DFT results

r2SCAN meta-GGA gives orthorhombic GdPd2Pt2 in Cmmm a V/N of 17.0 Å³/atom.
In the lab, Cs3AuO (P63/mmc) shows a volume of 37.49 Å³/atom (diffraction). r2SCAN+rVV10 predicts that rhombohedral Cs3AuO in R3c has a V/N of 36.0 Å³/atom.
In the lab, CsSnI3 (Pnma) shows a volume of 43.59 Å³/atom (300 K, diffraction). r2SCAN meta-GGA predicts that cubic CsSnI3 has a V/N of 48.1 Å³/atom.
Measurements on BaNd2CoS5 (I4/mcm) find a volume of 22.99 Å³/atom (diffraction). r2SCAN meta-GGA predicts that tetragonal BaNd2CoS5 in I4/mcm has a V/N of 23.3 Å³/atom.
When NiF2 (P42/mnm) is measured, the volume is 11.11 Å³/atom (diffraction). DFT (PBE) predicts that rutile NiF2 in P42/mnm (remark: not the ground state) has a V/N of 11.5 Å³/atom.
DFT (PBEsol) gives zinc blende AlP (biaxial ε_∥ = +0.8%, (110) plane) a V/N of 20.7 Å³/atom.
MACE-MPA-0 (machine-learned potential) predicts that MoCu2Al in F-43m has a V/N of 13.4 Å³/atom.
PET-MAD-S 1.6 (machine-learned potential) predicts that ZnCdS2 in Pmmm (3 + 3 superlattice) has a V/N of 18.2 Å³/atom.
r2SCAN meta-GGA predicts that cubic CrGa4 in Im-3m has a V/N of 17.6 Å³/atom.
r2SCAN+rVV10 predicts that hexagonal VBr3 in P63/mcm has a V/N of 27.9 Å³/atom.
r2SCAN meta-GGA gives tetragonal MgAl in P4/mmm a V/N of 18.8 Å³/atom.
DFT (PBE) predicts that GaSb (2 GPa) has a V/N of 28.8 Å³/atom.
r2SCAN meta-GGA predicts that monoclinic KMoF4 in C2 has a V/N of 17.0 Å³/atom.
r2SCAN meta-GGA gives phenakite-type Be2GeO4 a V/N of 9.4 Å³/atom.
r2SCAN+rVV10 predicts that orthorhombic LuBiO4 in Cmmm has a V/N of 13.8 Å³/atom.
DFT (PBE) gives trigonal NiRhAl in P3m1 a V/N of 13.1 Å³/atom.
r2SCAN+rVV10 gives Hg2O in P-1 a V/N of 19.0 Å³/atom.
r2SCAN meta-GGA gives cubic Mn2TiGa in Fm-3m a V/N of 14.2 Å³/atom.
DFT (PBEsol) predicts that orthorhombic HfW2TiO8 in Cmmm (uniaxial strain ε = +1% along [001]) has a V/N of 11.3 Å³/atom.
DFT (PBE) predicts that cubic K4I3Br in Pm-3m has a V/N of 44.4 Å³/atom.
PET-OMAD-S (machine-learned potential) gives tetragonal SrCd2Ga2 in I4/mmm a V/N of 22.7 Å³/atom.
Measurements on V3Au (Pm-3m) find a volume of 15.57 Å³/atom (diffraction). PET-OMAD-S (machine-learned potential) predicts that Cr3Si-type V3Au has a V/N of 13.9 Å³/atom.
r2SCAN+rVV10 gives hexagonal Ta3Te4 in P63/m a V/N of 25.7 Å³/atom.
r2SCAN+rVV10 gives orthorhombic ThCuTlPo3 in Cmcm a V/N of 33.5 Å³/atom.
Experiment gives KI (Fm-3m) a volume of 44.09 Å³/atom (diffraction). PET-OMAD-S (machine-learned potential) predicts that KI in Fm-3m has a V/N of 43.0 Å³/atom.
r2SCAN+rVV10 predicts that LaAgSiS4 in I-4 has a V/N of 22.0 Å³/atom.
r2SCAN meta-GGA gives tetragonal Cs2ZnSb4O8 in P-4 a V/N of 28.9 Å³/atom.
r2SCAN+rVV10 gives trigonal BaCd2P2 in P-3m1 a V/N of 25.3 Å³/atom.
Experimentally, TeO2 (P41212) has a volume of 14.66 Å³/atom (diffraction). r2SCAN+rVV10 predicts that monoclinic TeO2 in P21/c has a V/N of 16.3 Å³/atom.
r2SCAN meta-GGA gives orthorhombic KBaRu4Ge4 in F222 a V/N of 21.4 Å³/atom.
DFT (PBEsol) predicts that trigonal Hg2ZnSe3 in P3m1 has a V/N of 26.7 Å³/atom.
In the lab, unstrained Re (P63/mmc) shows a volume of 14.71 Å³/atom (diffraction). EAM (force field) predicts that hcp Re in P63/mmc (biaxial ε_∥ = -2.4%, (0001) plane) has a V/N of 14.2 Å³/atom.